First-principles data

r2SCAN meta-GGA gives AlGdO₃ perovskite a volume of 10.4 Å^3/atom. Experimentally, AlGdO3 (Pnma) has a volume of 10.38 Å³/atom (295 K, diffraction).
r2SCAN+rVV10 gives tetragonal strontium lead oxide Sr₃PbO₄ [#107] a volume of 16.9 Å^3/atom.
r2SCAN meta-GGA gives monoclinic intermetallic La₈RuCu₂ [#12] a volume of 29.7 Å^3/atom.
HSE06 hybrid DFT predicts that triclinic yttrium zirconium oxide Y₂Zr₅O₁₃ [#1] (spin-unpolarized) has a volume of 12.0 Å^3/atom.